Crystal  Space group  System  Functional  Remark  Result  lab value
BeS  F-43m, No. 216  fixed BeSe cell  r2SCAN  -  average electronic part of the relative permittivity 4.739; polarization-averaged long-wavelength refractive index 2.177; birefringence (n_e − n_o) 0.000  -
cubic perovskite YAlO3  -  -  PBEsol  -  average electronic part of the relative permittivity 4.682; lowest photon energy hν with α ≥ 10 μm⁻¹ 4.634 eV; optical reflectivity at a wavelength of 589 nm 14.77 %; refractive index n (λ = 589 nm) 2.249; imaginary refractive index (589 nm) 0.000; refractive index n (λ = 193 nm) 2.495  YAlO3 (Pnma): refractive index = 1.95; YAlO3 (orthorhombic distorted perovskite (Pbnm), Pnma): electronic permittivity = 3.7 (single crystal, along c, 300 K, spectroscopic ellipsometry)
BaP2O6  P-31m, No. 162  fixed RaP2O6 cell  LDA  -  average electronic part of the relative permittivity 3.261; polarization-averaged long-wavelength refractive index 1.806; birefringence (n_e − n_o) 0.026  unstrained BaP2O6 (amorphous): refractive index = 1.585 (at 589.3 nm, melt-quenched glass, nominal batch composition)
NaLi2AcP2  P-3m1, No. 164  -  PBEsol  doubtful  average electronic part of the relative permittivity 10.29; polarization-averaged long-wavelength refractive index 3.208  -
Ag2ScGaSe2Te2  C2  -  PBEsol  doubtful  average electronic part of the relative permittivity 9.585; polarization-averaged long-wavelength refractive index 3.096  -
AcAgOSe  P4/nmm, No. 129  -  LDA  doubtful  average electronic part of the relative permittivity 7.823; polarization-averaged long-wavelength refractive index 2.797  -
Cs2K2SSe  R3m, No. 160  -  PBEsol  -  average electronic part of the relative permittivity 3.478; polarization-averaged long-wavelength refractive index 1.865; birefringence (n_e − n_o) 0.000  -
Cs3La3Te5S  Cm, No. 8  -  PBEsol  -  average electronic part of the relative permittivity 6.110; polarization-averaged long-wavelength refractive index 2.472  -
chalcopyrite AgGaS2  I-42d, No. 122  (001)-plane biaxial strain: -4.5%, cell clamped out of plane  PBEsol  doubtful  average electronic part of the relative permittivity 7.567; polarization-averaged long-wavelength refractive index 2.751  unstrained AgGaS2 (I-42d): electronic permittivity = 5.7 (optical reflectivity); unstrained AgGaS2 (chalcopyrite, I-42d): refractive index = 2.4
AuLaO2  P63/mmc, No. 194  -  r2SCAN  doubtful  average electronic part of the relative permittivity 7.143; polarization-averaged long-wavelength refractive index 2.673  -
CaZnTeO5  C2/c  -  PBEsol  -  average electronic part of the relative permittivity 4.021; polarization-averaged long-wavelength refractive index 2.005  -